Calculated properties

tetragonal cesium strontium chloride, holes by HSE06 + SOC → max. power factor/τ (T = 300 K) 11 ×10¹⁰ W/(m K² s), max. power factor/τ (T = 600 K) 17 ×10¹⁰ W/(m K² s), max. power factor/τ (T = 900 K) 19 ×10¹⁰ W/(m K² s)
Fr2PdS2 (Immm) by r2SCAN+rVV10 → energy above the convex hull 0.0 meV atom⁻¹, mass density 6.86 g/cm3, spin-orbit-corrected formation energy per atom -1.024 eV atom⁻¹
Zn4Zr3TiN8 (P3m1, trigonal) by DD-RSH-CAM with spin-orbit coupling → calculated bandgap energy 3.01 eV
Mn2ScO5 (Pbam) by r2SCAN+U → CBM effective mass 3.00 mₑ
molybdenum difluoride dioxide (Cmcm, orthorhombic) by r2SCAN and r2SCAN+rVV10 → static dielectric constant 6.3
Co2AlSi, (110)-oriented film, thickness ≈ 8 Å, indices referred to the ordered cell by GAM (remark: doubtful: the cells may be in different spin or electronic states, so their differences needn't come from the stated change) → E_vac − EF 4.78 eV
Ni12Pt3Cu (P4/mmm, tetragonal) by r²SCAN → density of electronic states at εF 1.10 per eV per atom
HfNi2Ga5 (I4/mmm, tetragonal) by r²SCAN → bulk modulus 130 GPa
LuPt2Si2 (I4/mmm, tetragonal) by GGA-PBEsol → mass density 12.53 g/cm3, ⟨dNN⟩ 2.507 Å, unit cell dimension a 4.102 Å, unit-cell edge length c 9.789 Å, average of the 8 shortest interatomic distances from the Pt site 2.667 Å [measured: a = 4.095, c = 9.939 Å (diffraction)]
K2NpF8 (I4/mmm) by r²SCAN → calculated min. direct gap 0.90 eV, calculated Eg^SOC 0.68 eV
Fm-3m Cs2SnCl6(111) on P63/mmc InSe(0001) by r2SCAN+rVV10 → ideal work of separation (W_sep) 0.20 J m-2, minimum interfacial distance 3.65 Å, interface dipole -0.11 eV
Zr3Se2SH3Cl3 (Cm, monoclinic) by r2SCAN+D3(BJ) (remark: doubtful) → CBM effective mass 0.92 mₑ
YMg3Ir (P21/m, monoclinic) by r²SCAN → stiffness coefficient c44 4.2 GPa, stiffness coefficient c55 9.3 GPa, stiffness coefficient c66 32.6 GPa, stiffness coefficient c15 12.1 GPa, stiffness coefficient c25 -2.5 GPa, stiffness coefficient c35 -7.6 GPa
TaCr7 (I4/mmm) by GGA-PBEsol → lowest zone-center optical phonon frequency (negative if imaginary) 148.4 cm^-1
ZrMn6Ge6 (P6/mmm, hexagonal) by r²SCAN → mean Zr on-site force constant 147 N/m, mean Mn on-site force constant 191 N/m, mean Ge on-site force constant 140 N/m
Sr2Bi2O2S3 (C2/m, monoclinic) by HSE06 + SOC → undoped electrical conductivity over relaxation time along the best-conducting direction at 900 K 0.00066 ×10¹⁸ per Ω m s, undoped σ/τ along the second-best conducting axis at 900 K 0.00040 ×10¹⁸ per Ω m s, undoped σ/τ along the least conducting axis at 900 K 7.5e-05 ×10¹⁸ per Ω m s